{"compound": "SnSSe", "space_group": "C2/m", "system": "sheet, 1 layer", "method": "LDA", "cleavage energy [J/m²]": 0.2}
{"compound": "TlLuTe2", "space_group": "R-3m, no. 166", "method": "r²SCAN+rVV10", "static dielectric constant": 20}
{"compound": "CsAuF6", "space_group": "P3m1", "method": "r2SCAN", "density [g/cm³]": 4.30, "energy above competing phases [meV/atom]": 21, "cohesive energy [eV/atom]": 2.83}
{"compound": "RbLi2BO3", "space_group": "R32, no. 155", "method": "r2SCAN", "volume [Å³ per atom]": 15}
{"compound": "SrCa2NSb", "space_group": "P4/mmm, no. 123", "method": "PBE0", "remark": "doubtful: it includes the strain energy of another functional's geometry", "energy of mixing from Ca3NSb and Sr3NSb in the Pm-3m structure [meV/atom]": 18.72}
{"compound": "Ge5STe4", "space_group": "Cm", "system": "(010) surface, 4.1 Å film", "method": "PBE", "calculated band gap [eV]": 0.5}
{"compound": "LuCo5", "space_group": "P6/mmm, no. 191", "method": "r2SCAN", "density [g/cm³]": 9.68, "cohesive energy [eV/atom]": 4.76, "states at Fermi level [per eV per atom]": 0.86}
{"compound": "rock-salt magnesium oxide", "method": "r2SCAN", "remark": "without LO-TO splitting", "highest zone-center phonon [cm⁻¹]": 399, "expt.": "highest zone-centre phonon = 396.5 cm⁻¹ (rocksalt, single crystal, 295 K, infrared reflectance)"}
{"compound": "Tl2SnF6", "space_group": "P-3m1", "method": "HSE06", "calculated least direct gap [eV]": 5.82, "density [g/cm³]": 6.56, "energy above competing phases [meV/atom]": -40}
{"compound": "La3Al", "space_group": "Pm-3m, no. 221", "method": "r²SCAN with the coupling to phonons", "Sommerfeld coefficient γ in r2SCAN [mJ/(mol K²)]": 63.61}
{"compound": "sodium hexafluoroantimonate (NaSbF6)", "space_group": "Fm-3m, no. 225", "system": "gap: HSE06, wavelength: 589, thickness: 500", "method": "r²SCAN with independent particles and HSE06's gap, where absorption reaches 1 per μm", "photon energy at which absorption reaches 1 per μm [eV]": 8.42}
{"compound": "FeVO3(OH)", "space_group": "P21/c, no. 14", "method": "r²SCAN+U", "largest atomic moment [μB]": 3.89, "magnetisation [T]": 0.00, "lead of parallel spins over the best other order [meV per magnetic atom]": -75}
{"compound": "CaRe2Si2", "space_group": "I4/mmm", "method": "r²SCAN+rVV10", "magnetic moment [μB per atom]": 0.0}
{"compound": "BaCdAsI", "space_group": "P-3m1", "method": "HSE06", "calculated band gap [eV]": 1.2}
{"compound": "HgTaF7", "space_group": "Cmcm", "method": "HSE06", "calculated band gap [eV]": 5.5}
{"compound": "Ba3Tm2O5Cl2", "space_group": "I4/mmm, no. 139", "method": "HSE06", "remark": "4f levels left out", "calculated least direct gap [eV]": 5.20}
{"compound": "fcc aluminum", "system": "at 20 gigapascals", "method": "r2SCAN", "calculated band gap [eV]": 0.0, "expt.": "Al (Fm-3m) at ambient pressure: band gap = 0 eV (a metal, no gap)"}
{"compound": "CaPb2IrO6", "space_group": "P21/c, no. 14", "method": "r2SCAN", "density [g/cm³]": 8.84, "cohesive energy [eV/atom]": 4.71, "states at Fermi level [per eV per atom]": 0.037}
{"compound": "perovskite RbMnF3", "space_group": "Pm-3m", "method": "r2SCAN", "largest atomic moment [μB]": 4.22, "magnetisation [T]": 0.00, "lead of parallel spins over the best other order [meV per magnetic atom]": -46}
{"compound": "Ra2MgCl6", "space_group": "Fm-3m, no. 225", "system": "gap: HSE06, wavelength: 589, thickness: 500", "method": "an independent-particle absorption spectrum (r²SCAN+rVV10, shifted to HSE06's gap)", "calculated height of the onset of absorption above the band gap [eV]": 0.46, "spread of the onset of absorption between polarisations [eV]": 0.00, "absorption coefficient at 589 nm [per μm]": 0.00, "limiting solar efficiency of a film 500 nm thick [%]": 0.0, "refractive index at 589 nm": 1.83, "birefringence at 589 nm": 0.000}
{"compound": "CsLuF4", "space_group": "Cmcm, no. 63", "system": "gap: HSE06, wavelength: 589, thickness: 500", "method": "an independent-particle absorption spectrum (r²SCAN, shifted to HSE06's gap)", "Abbe number": 96.8}
{"compound": "ilmenite-type magnesium metagermanate", "method": "r²SCAN+rVV10", "volume [Å³ per atom]": 10, "expt.": "volume = 9.67 Å³/atom (diffraction)"}
{"compound": "Rb3SbSe4", "space_group": "I-43m", "method": "r²SCAN+rVV10", "density [g/cm³]": 4.15, "energy above competing phases [meV/atom]": 11, "cohesive energy [eV/atom]": 3.03}
{"compound": "ZnFe6O7", "space_group": "C2, no. 5", "method": "r²SCAN+U", "largest atomic moment [μB]": 3.42, "magnetisation [T]": 0.00, "lead of parallel spins over the best other order [meV per magnetic atom]": -42}